Computed values

| Formula | Symmetry | System | Functional | Remark | Result | measured |
|---|---|---|---|---|---|---|
| Ti2CoGa2 | I41/amd | - | DFT-r2SCAN | - | spontaneous magnetization 0.097 T; spin polarization ratio at the Fermi level 23 % | - |
| Ca$_2$VO$_4$Cl | Pbcm | Cl$_{O}$, 8e site (0.46, 0.23, 0.62) | DFT-HSE06 | - | (+1/0) defect level above the top of the valence band 2.78 eV; (+1/0) defect level below the bottom of the conduction band 2.15 eV | - |
| Zr2Cu2SiGeP2 | P21/m | 2 + 2 superlattice | PET-OMAD-S (machine-learned potential) | - | compression modulus 134 GPa | - |
| GaAl$_5$N$_5$P | P3m1 | - | MACE-MPA-0 (machine-learned potential) | - | cell volume per atom 12.0 Å³/atom | - |
| Cu2CdSnTe3.6S0.4 | I-42m | random alloy | DFT-HSE06 | - | gap from the valence-band maximum to the conduction-band edge at zone-boundary k = (0.5, 0.5, 0) 0.77 eV | - |
| TaCoAl2 | P4/mmm | (110) surface, 12.0 Å film | v2-sregTM | - | work function Φ 4.47 eV | - |
| InGeO$_3$ | C2/c | - | DFT-r2SCAN | has imaginary modes | softest phonon mode frequency (negative if unstable) -34 cm-1; high-frequency edge of the phonon DOS 874 cm-1; highest Γ-point LO phonon wavenumber 858 cm-1 | - |
| cubic TiN (100) deposited on tetragonal CoGa$_3$ (001) | - | - | r²SCAN+rVV10 | - | work of separation 1.94 J/m²; shortest nearest-neighbour distance across the interface 2.01 angstrom; ΔΦ (TiN relative to CoGa$_3$) -1.81 eV | - |
| YClBr2 | C2/m | - | HSE06+BSE | - | binding energy of the lowest Q = 0 exciton 1.220 eV; lowest bright exciton energy 4.234 eV; refractive index at λ = 589 nm from the Bethe–Salpeter equation 1.963 | - |
| Ba$_2$Ca$_2$Bi$_2$Se | I4/mmm | free holes | HSE06 + spin-orbit coupling | - | S at carrier concentration 1e+18 cm⁻³ and T = 600 K 432 uV/K; S at carrier concentration 1e+19 cm⁻³ and T = 600 K 311 uV/K; S at carrier concentration 1e+20 cm⁻³ and T = 600 K 132 uV/K; S at carrier concentration 1e+21 cm⁻³ and T = 600 K 25 uV/K | - |
| Tutton salt Tl$_2$Mn(SO$_4$)$_2$·6H$_2$O | - | - | r²SCAN+U+rVV10 | without LO-TO splitting | ω$_{max}$(Γ) 3483 cm-1 | - |
| Ba$_2$BiInSe$_5$ | Cmc2$_1$ | - | r²SCAN + spin-orbit coupling | - | number density of carriers of each sign without doping at 900 K 3.3e+16 cm⁻³ | - |
| RaGd$_2$CoO$_5$ | Immm | - | DFT-HSE06 | - | computed lowest direct bandgap 3.46 eV; computed band gap with SOC 3.47 eV | - |
| Rb$_2$U$_3$ZrO$_{12}$ | R-3m | - | DFT-r2SCAN | - | mean Rb Bader volume 32.6 Å^3; mean U Bader volume 14.3 Å^3; mean Zr Bader volume 10.1 Å^3; mean O Bader volume 17.5 Å^3 | - |
| C7H5Br2NS | P21/c | - | r²SCAN+rVV10 | - | shortest H–N distance 1.03 angstrom; shortest C–H distance 1.08 angstrom; nearest-neighbour spacing d(C–C) 1.38 angstrom; shortest C–S distance 1.65 angstrom; shortest C–Br distance 1.89 angstrom | - |
| LiYbW$_2$O$_8$ | P2/c | - | r²SCAN0 | - | cell volume per atom 11.8 Å³/atom | volume = 11.82 Å³/atom (diffraction) |
| InAl$_4$Sb$_5$ | I-4 | - | GW (G0W0 from PBEsol) | - | computed smallest direct gap 1.712 eV | - |
| Y$_2$MnIr$_3$ | R-3m | - | DFT-r2SCAN | - | main component V$_{zz}$ of the EFG tensor at Y 1.54 ×10²¹ V/m²; EFG asymmetry parameter η at the Y site 0.00; main component V$_{zz}$ of the EFG tensor at Mn -4.92 ×10²¹ V/m²; EFG asymmetry parameter η at the Mn site 0.00; size of the Mn NMR quadrupolar coupling C$_Q$ 39.2 MHz; highest pure quadrupole resonance frequency of manganese 11.8 MHz | - |
| rhombohedral BaBiO3 | R-3 | +2.25% shear strain between [1-100] and [0001] | DFT-PBEsol | doubtful: the cells may differ in a second way, such as a distortion that only some of them made, so their differences needn't come from the stated change | lowest zone-center optical phonon frequency (negative if imaginary) 43.41 cm-1 | - |
| Pd$_6$Zn$_5$Al | Immm | - | DFT-r2SCAN | - | cell volume per atom 14.0 Å³/atom | - |
| chalcopyrite AgGaTe$_2$ (110)/cubic InAs (110) heterointerface | - | - | DFT-HSE06 | not checked against measurements | valence band discontinuity ΔE$_v$ (positive if higher in AgGaTe$_2$) 0.09 eV; conduction band discontinuity ΔE$_c$ (positive if higher in AgGaTe$_2$) 0.87 eV | - |
| NaLaEuH$_6$ | P3 | - | r²SCAN shifted to the HSE06 gap | - | computed onset energy in excess of the band gap E$_g$ 0.02 eV; direct absorption onset at α = 10 μm⁻¹ 1.95 eV; α$_{dir}$(589 nm) 13 per μm; photovoltaic efficiency limit of a 0.5 μm film from direct optical transitions 26.9 % | - |
| Y (0001)–ZrO$_2$ (001) (tetragonal zirconia structure) interface | - | - | r²SCAN+rVV10 | this method failed its lab check | work of separation 2.27 J/m²; adhesion work (no more than twice the surface energy of the metal) 2.27 J/m²; equilibrium wetting angle θ$_{eq}$ 28 degrees | - |
| Hf$_4$GeSe$_5$ | C2/m | - | DFT-r2SCAN | - | orbital-resolved DOS at E$_F$ for Hf 5d (eV⁻¹ per Hf atom) 0.56; orbital-resolved DOS at E$_F$ for Ge 4s (eV⁻¹ per Ge atom) 0.004; orbital-resolved DOS at E$_F$ for Ge 4p (eV⁻¹ per Ge atom) 0.073; orbital-resolved DOS at E$_F$ for Se 4p (eV⁻¹ per Se atom) 0.11 | - |
| BaLaCl$_5$ | C2/c | - | r²SCAN+rVV10 | - | stiffness coefficient c$_{46}$ 4.9 GPa | - |
| Na$_3$Np$_2$TiS$_6$ | C2/m | - | DFT-r2SCAN | - | cell volume per atom 22.3 Å³/atom | - |
| W$_5$Al | Cmmm | - | DFT-r2SCAN | - | main component V$_{zz}$ of the EFG tensor at Al -0.60 ×10²¹ V/m²; EFG asymmetry parameter η at the Al site 0.52; size of the Al NMR quadrupolar coupling C$_Q$ 2.12 MHz; highest pure quadrupole resonance frequency of aluminum 0.607 MHz | - |
| FePd8 | I4/mmm | (110) surface, 11.6 Å film | DFT-PBEsol | - | D(E) averaged from about 0.2 eV below to about 0.2 eV above E$_F$ 1.113 states/eV per atom; degree of spin polarisation around E$_F$ -17.25 %; largest atomic spin magnetic moment 3.367 μ_B | - |
| Cu$_2$InAlTe$_4$ | I-42m | Si$_{Al}$, under the most favorable growth conditions for the defect | r²SCAN+rVV10 with HSE06 band edges | - | defect formation energy of the +1 charge state for E$_F$ at the valence band edge 0.05 eV; defect formation energy of the 0 charge state for E$_F$ at the valence band edge 1.20 eV; defect formation energy of the -1 charge state for E$_F$ at the valence band edge 2.36 eV; defect formation energy of the -2 charge state for E$_F$ at the valence band edge 4.10 eV | - |
| Ag$_{0.125}$Cu$_{0.875}$AlTe$_2$ | I-42d | random substitutional alloy | DFT-HSE06 | - | computed band gap E$_g$ 2.21 eV | - |
| Al$_2$Te$_2$IBr | Cm | - | r²SCAN+rVV10 | - | conduction-band effective mass along b 0.15 mₑ; m$_e$* at 22° from c 1.0 mₑ; electron effective mass along a direction 2° from [101] 6.7 mₑ | - |
| Sr$_2$Cu$_2$O$_5$ | Pbam | 300 K | DFT-r2SCAN | - | lattice component of thermal conductivity (κ$_l$) 3.0 W/m·K; monoisotopic lattice thermal conductivity 3.0 W/m·K; phonon thermal conductivity κ$_{ph}$ in grains of size 100 nm 2.5 W/m·K; lattice component of thermal diffusivity 1.1 mm²/s; isochoric heat capacity per unit volume 2.85 MJ/(m³ K); heat-capacity-weighted anharmonic phonon linewidth as a percentage of frequency 4.1 | - |